With r²SCAN+U, we obtain for U$_2$(PO$_4$)$_3$ (Cc, no. 9) a calculated E$_g$ (direct) of 0.77 eV and a calculated SOC-corrected band gap of 0.36 eV.
Calculations on VWSe$_2$S$_2$ (P$\bar{6}$m2, no. 187) with r²SCAN+U+rVV10 and HSE06 yield an electronic dielectric constant of 13.1, an ε$_{ion}$ of 0.02, an index of refraction of 3.63, a birefringence of 1.682, a R (below E$_g$) of 0.322 and a high-frequency polarizability α$_∞$ of 22.2 Å³ per formula unit.
With DFT (r2SCAN), we obtain for VNi5Pt2 (Pbam) a J$_s$ of 0.28 T and a DOS spin polarization at E$_F$ of -57 %.
Calculations on the Fe-Pt compound Fe$_2$Pt (P6$_3$/mmc, no. 194) with DFT (r2SCAN) yield a 400–700 nm absorption cross section per volume of a sphere in water in the small-particle limit of 11 μm²/μm³ and a 700–1350 nm absorption cross section per volume of a sphere in water in the small-particle limit of 4.7 μm²/μm³.
Calculations on Cd$_3$Y$_3$AgCuZn (P$\bar{6}$, no. 174) with hybrid DFT (HSE06) yield a calculated band gap of 0.0 eV.
Calculations on Ag$_2$HSeI (P2$_1$/m, no. 11) with DFT (PBEsol) yield a polycrystalline transverse sound velocity of 1.150 km/s and a Debye temperature derived from elastic moduli of 133.9 K.
Calculations on a substitutional Tb impurity at the Ag site in AgCuZnSnTe$_4$ (I$\bar{4}$) (at the chemical potential limit most favorable to the defect) with r²SCAN+rVV10 with HSE06 band edges (remark: further charges may be stable) yield an energy of defect formation with the Fermi level at the gap centre of 2.60 eV.
Calculations on Sr5(BO3)3F (Pnma) with DFT (r2SCAN) yield a highest LO frequency of the IR-active modes of 1347 1/cm.
With r²SCAN+U, we obtain for Na$_5$Ce$_3$O$_8$ (sodium cerium oxide) (R$\bar{3}$m, no. 166) a J$_s$ of 0.050 T and a DOS spin polarization at E$_F$ of 100 %.
With DFT (r2SCAN), we obtain for SrPd$_6$Sb$_4$ (strontium palladium antimonide) (P$\bar{6}$m2, no. 187) a calculated band gap of 0.0 eV.
With DFT (r2SCAN), we obtain for the Ca-Cu-In compound CaCu$_2$In$_4$ (Pnma, no. 62) a V/N of 21 Å3/atom.
Calculations on Pb5GeTe6 (C2/m) with GFN1-xTB (tight binding) (remark: without LO-TO splitting) yield a top zone-centre optical mode of 158 1/cm.
Calculations on Sr$_3$GaN$_3$ (strontium gallium nitride) (R3m, no. 160) with DFT (r2SCAN) yield an unsigned quadrupole coupling constant (QCC) of Ga of 85.4 MHz, a highest Ga NQR frequency of 42.7 MHz, a main component V$_{zz}$ of the EFG tensor at N of 3.21 ×10²¹ V/m², an EFG asymmetry (N) of 0.33, an unsigned quadrupole coupling constant (QCC) of N of 1.59 MHz and a highest N NQR frequency of 1.32 MHz.
With r²SCAN+rVV10, we obtain for RbAlP$_2$S$_7$ (C2, no. 5) a m$_h$ at 8° to the (100) plane normal of 2.2 m₀, a hole effective mass along the b axis of 2.9 m₀ and a hole effective mass at 8 degrees from the crystallographic c direction of 3.4 m₀.
With DFT (PBEsol), we obtain for the cesium iridium sulfide CsIrS₂ (R3̄m, rhombohedral) a frequency of the lowest Γ-point optical mode (negative values denote imaginary frequencies) of 64.94 1/cm, a mean electronic dielectric constant ε$_∞$ of 9.783 and a n$_∞$ (orientational average) of 3.128.
Calculations on the Ni-Cu-Bi compound NiCuBi$_2$ (P$\bar{3}$m1, no. 164) with DFT (r2SCAN) yield an average Bader charge of Ni of -0.23 e, an average Bader charge of Cu of -0.04 e and an average Bader charge of Bi of 0.13 e.
With DFT (r2SCAN), we obtain for Y$_2$MgZrO$_6$ (yttrium magnesium zirconium oxide) (P2$_1$/c, no. 14) an Y 4d PDOS per atom integrated over occupied states of 1.2, a VBM-referenced center of mass of the occupied Y 4d partial DOS of -2.18 eV, a Zr 4d PDOS per atom integrated over occupied states of 1.8, a VBM-referenced center of mass of the occupied Zr 4d partial DOS of -2.67 eV, an O 2p PDOS per atom integrated over occupied states of 5.0 and a VBM-referenced center of mass of the occupied O 2p partial DOS of -1.58 eV.
With DFT (r2SCAN), we obtain for Ag5MgS4 (Immm) a main component V$_{zz}$ of the EFG tensor at Mg of 0.79 ×10²¹ V/m², an EFG asymmetry (Mg) of 0.80, an unsigned quadrupole coupling constant (QCC) of Mg of 3.79 MHz and a highest Mg NQR frequency of 1.04 MHz.
Calculations on the Ti-Ag compound Ti$_2$Ag (I4/mmm, no. 139) with DFT (r2SCAN) yield a formation enthalpy of 0.0 eV atom⁻¹. Measurements on Ti2Ag (I4/mmm) find a formation enthalpy of -6.901 kJ/mol (powder, direct synthesis calorimetry).
With r²SCAN with HSE06 band edges, we obtain for Cu on Rb's site in RbCu2VS4 (Ama2) (in the growth that favours it most) an E$_f$(q = 0, E$_F$ = E$_{VBM}$) of 1.20 eV and an E$_f$(q = -1, E$_F$ = E$_{VBM}$) of 3.38 eV.
Calculations on Mg4Au2Ga5 (P2/m) with DFT (r2SCAN) yield an Au–Ga nearest-neighbor distance of 2.62 angstrom, a shortest Ga–Ga distance of 2.66 angstrom and a Mg–Au nearest-neighbor distance of 2.76 angstrom.
With DFT (r2SCAN), we obtain for MnRh$_5$Se$_8$ (manganese rhodium selenide) (F$\bar{4}$3m, no. 216) an energy above hull (E$_{hull}$) of 42 meV atom⁻¹, an atomization energy per atom of 4.14 eV atom⁻¹ and a volumetric mass density of 7.04 g/cm^3.
Calculations on ScRhIn2 (Cmcm) with DFT (r2SCAN) yield a main component V$_{zz}$ of the EFG tensor at In of -11.0 ×10²¹ V/m², an EFG asymmetry (In) of 0.09, an unsigned quadrupole coupling constant (QCC) of In of 205 MHz and a highest In NQR frequency of 34.2 MHz.
Calculations on Zr$_3$SiO$_8$ (I$\bar{4}$2m, no. 121) with DFT (r2SCAN) yield a Raman shift Δν̃ of the most intense peak of 577 1/cm, a percent of the area under the Raman spectrum due to the strongest band of 20, a Raman scattering efficiency of the most intense mode of 90 ×10⁻⁹ per cm per sr, a Raman efficiency summed over all modes of 450 ×10⁻⁹ per cm per sr and an average electronic contribution to the dielectric constant of 4.62.
With DD-RSH-CAM, we obtain for YScGe2O7 (C2) a calculated E$_g$^dir of 7.872 eV.
With DFT (r2SCAN), we obtain for PbCu$_3$V$_2$O$_8$Cl$_2$ (Ibam, no. 72) (at 300 kelvin) a lattice contribution to the thermal conductivity of 1.5 W m-1 K-1, a lattice thermal conductivity κ$_{pure}$ of isotopically pure material of 1.5 W m-1 K-1, a phonon thermal conductivity κ$_{ph}$ in grains of size 100 nm of 1.4 W m-1 K-1, a thermal diffusivity of the lattice of 0.66 mm²/s, an isochoric volumetric heat capacity of 2.27 MJ/(m³ K) and a heat-capacity-weighted phonon–phonon linewidth in per cent of frequency of 3.4.
With DFT (r2SCAN), we obtain for La5Y11O24 (P1) a C24 of 0.6 GPa, a C25 of 0.4 GPa, a C26 of -7.5 GPa, a C34 of 0.4 GPa, a C35 of 0.1 GPa and a C36 of 10.2 GPa.
Calculations on the Co-Rh-Ir compound CoRhIr (Imm2, no. 44) with DFT (r2SCAN) yield a magnetization M of 0.7 μB/atom.
With r²SCAN+rVV10 and r²SCAN, we obtain for SrAgBiS$_3$ (strontium silver bismuth sulfide) (P2$_1$/m, no. 11) a conduction-band Fröhlich electron–phonon coupling constant of 1.71, an e⁻ polaron binding energy of 49 meV, an effective mass of the electron polaron of 0.65 m₀, a hole Fröhlich parameter α$_h$ of 3.52 and a h⁺ polaron binding energy of 104 meV.
With r²SCAN+rVV10 with HSE06 band edges, we obtain for the rhombohedral Fe$_2$O$_3$ (01$\bar{1}$2)/cubic ZrO$_2$ (110) heterojunction a hole barrier from the film into the substrate of 0.55 eV and an electron barrier from the substrate into the film of -1.00 eV.
Calculations on CaMgSnCl$_6$ (calcium magnesium tin chloride) (P$\bar{3}$1c, no. 163) with r²SCAN+rVV10 yield an in-plane (ab) hole effective mass of 0.97 m₀ and a hole effective mass along the c axis of 0.70 m₀.
Calculations on C$_{17}$H$_{16}$O$_4$ (P1, no. 1) with r²SCAN+rVV10 shifted to the HSE06 gap yield a long-wavelength limit of the optical refractive index n$_∞$ of 1.76, an electronic dielectric constant of 3.10, a n at 589 nm of 1.81, a static electronic birefringence of 0.184, a birefringence (λ = 589 nm) of 0.200 and a constringence of 22.